First-principles data

HSEsol gives the Pb_Ag defect in orthorhombic TiMo₅IrAg [No. 25] (1 in every 4 substituted) a mean density of states in a window of roughly ±0.4 eV centred on E_F of 0.705 states/eV per atom. GGA-PBEsol predicts that tetragonal Rb₂MnGeS₄ [No. 121] has a net magnetic moment μ of 0.00 μB/atom. r²SCAN gives tetragonal YUPt₆ [No. 123] an absolute value of the spin moment μ_S at the U site (SOC included) of 1.38 Bohr magnetons and a net spin moment with SOC of 1.40 μB per formula unit. r²SCAN+rVV10 predicts that the ThN(100) (Fm3̄m)/Mg₃NF₃(100) (Pm3̄m) interface (remark: this method failed a lab check: work of separation) has a separation work of 0.95 J m-2. PET-OMAD-S (machine-learned potential) gives cubic PdCu₄Sb [No. 216] (strained +3.38% in shear between [001] and [110]) (remark: without LO-TO splitting) a highest optical phonon frequency at Γ of 332 cm⁻¹. GGA-PBEsol gives cubic Ba₃Ta₄O₁₂ [No. 229] a bulk modulus of 202 GPa. r²SCAN predicts that TaV2Mo6 [P-1] has a Drude plasma energy ħΩ_p of 6.68 eV, an rms band velocity at the Fermi level of 6.99 ×10⁵ m/s, a figure of merit ρ_0λ of 8.26 ×10⁻¹⁶ Ω m², a smallest intraband plasma frequency of 6.10 eV, a plasma frequency along the direction where it is highest of 7.28 eV and a best-axis ρλ of 7.04 ×10⁻¹⁶ Ω m². HSEsol predicts that rhombohedral antimony tritelluride has an isotropic shear modulus of 20.2 GPa, an isotropic modulus of elasticity E of 49.8 GPa, an isotropic transverse contraction ratio of 0.236, a second-order elastic constant C11 of 81.2 GPa, a second-order elastic constant C12 of 20.9 GPa and a second-order elastic constant C13 of 18.8 GPa. Experimentally, Sb2Te3 (R-3m) has a shear modulus of 18 GPa (polycrystal, 300 K, resonant ultrasound) and a Young's modulus of 45 GPa (polycrystal, 300 K, resonant ultrasound). r²SCAN+rVV10 gives tetragonal ThBiSb [No. 139] a density of 10.11 g/cm³, a signed distance to the hull of all other phases (positive above) of 28 meV atom⁻¹, an E_coh per atom of 4.71 eV per atom and a density of states at the Fermi energy of 0.30 per eV per atom. AM05 predicts that orthorhombic Al₃PSb₂ [No. 44] has a calculated E_gap of 0.84 eV. r²SCAN gives the cubic Cs₆ZnTl₆Ge₆(100) surface [No. 205] a surface energy σ of 0.14 J m-2. r²SCAN+rVV10 gives monoclinic C₂H₅ClCuO₄ [No. 14] a conduction-band effective mass at 2° from the a axis of 7.4 m_e and an effective electron mass in the b direction of 17 m_e. AM05 predicts that hexagonal BiTeF [No. 186] ((0001) biaxial strain, ε = -1%) has a strain energy per atom of 1.379 meV atom⁻¹ and a ⟨σ_∥⟩ (tension positive) of -0.798 GPa. r²SCAN gives Ti4Nb4Al [Fmmm] (remark: With all its spins parallel, the crystal lies 7.4 meV per spin above this order in r2SCAN, which is far less than in the model. So its spins don't follow the model, and none of these values can be relied on) an antiferromagnetic-to-paramagnetic transition temperature of 399 K, a molecular-field ordering temperature of 543 K, a bandwidth of the spin-wave dispersion of 375 meV and a highest magnon speed of 38 km/s. r²SCAN+rVV10 gives tetragonal Mg₂SbCl [No. 122] a formation energy from the elements of -0.92 eV per atom. r²SCAN+rVV10 gives orthorhombic C₁₂H₁₇N₄O₆P [No. 31] a V/N of 8.9 Å^3/atom. GGA-PBEsol predicts that triclinic ScAsSSe₃ [No. 1] has a calculated minimum direct band gap of 0.427 eV. r²SCAN predicts that hexagonal ZrNbB₄ [No. 191] has a stiffness coefficient c11 of 589 GPa, a stiffness coefficient c12 of 91.1 GPa, a stiffness coefficient c13 of 154 GPa, a stiffness coefficient c33 of 446 GPa and a stiffness coefficient c44 of 251 GPa. r²SCAN predicts that tetragonal HoB₂C₂ [No. 127] has a ratio of absorption cross-section to particle volume for a small sphere suspended in water at wavelengths of 400 to 700 nm of 25 μm²/μm³ and a ratio of absorption cross-section to particle volume for a small sphere suspended in water at wavelengths of 700 to 1350 nm of 15 μm²/μm³. r²SCAN gives ZnSc₂Se₄ spinel an energy above the convex hull of 14 meV atom⁻¹, an E_coh per atom of 4.44 eV per atom and a density of 4.70 g/cm³. r²SCAN+rVV10 predicts that monoclinic Sr₃In₂As₄ [No. 15] (600 K) has a κ_L of 0.62 W/mK, an isotope-pure lattice thermal conductivity (LTC) of 0.62 W/mK, a lattice thermal conductivity κ_L for 100 nm grains of 0.55 W/mK, a lattice thermal diffusivity (D_lat) of 0.44 mm²/s, a constant-volume volumetric heat capacity ρc_v of 1.42 MJ/(m³ K) and a heat-capacity-weighted anharmonic linewidth-to-frequency ratio in percent of 6.6. r²SCAN gives the hexagonal Cu₂HfGa(112̄2) surface [No. 194] a surface energy σ of 2.03 J m-2. r²SCAN predicts that tetragonal MgPt₅P [No. 123] has an rms vibrational amplitude of magnesium along a single axis at T = 298 K of 0.082 Å, an rms vibrational amplitude of platinum along a single axis at T = 298 K of 0.067 Å and an rms vibrational amplitude of phosphorus along a single axis at T = 298 K of 0.069 Å. r²SCAN predicts that Na3SbO(PO4)2 [P212121] has a minimum P–O interatomic distance of 1.49 Å, a minimum Sb–O interatomic distance of 1.94 Å and a minimum Na–O interatomic distance of 2.18 Å. PET-MAD-S 1.6 (machine-learned potential) predicts that Cs2PdMgBr6 [I4/mmm] has a formation energy from the elements of -1.56 eV per atom. r²SCAN gives orthorhombic Ca₂Cu₃Si₅ [No. 72] an interband ε_2 averaged over 800–2500 nm of 25. HSE gives Tl5I4Cl [I4] a calculated lowest direct bandgap of 2.69 eV, a calculated E_g^SOC of 2.36 eV and a calculated minimum vertical band gap in the presence of SOC of 2.36 eV. evGW@r²SCAN predicts that monoclinic magnesium metatitanate [No. 12] (in the MgSiO₃ lattice) has a calculated minimum direct band gap of 7.664 eV. Measurements on unstrained MgTiO3 (R-3) find a band gap of 3.7 eV (298 K). r²SCAN predicts that orthorhombic Gd₂NF₃ [No. 72] has a maximum spin moment within an atomic sphere of 6.83 Bohr magnetons and a ΔE (lowest non-altermagnetic order minus lowest altermagnetic order) of -1.4 meV per magnetic atom. r²SCAN+rVV10 predicts that SrAg2SnSe3S [P1] has an energy separation ΔE to the next valence band of 1.84 eV. r²SCAN+rVV10 predicts that tetragonal ytterbium oxide bromide [No. 129] (300 K) has a v_median of heat carriers along the axis of smallest κ of 0.76 km/s and a median lifetime of phonons carrying heat along the worst-conducting direction of 28 ps. r²SCAN predicts that tetragonal Ag₂AlBO₄ [No. 82] (remark: signs depend on the cell's orientation) has an electronic contribution to the electro-optic coefficient r63 of 1.12 pm/V, an electronic contribution to the electro-optic coefficient r41 of 1.14 pm/V, an electronic contribution to the electro-optic coefficient r51 of -0.24 pm/V and an electronic contribution to the electro-optic coefficient r13 of -0.23 pm/V.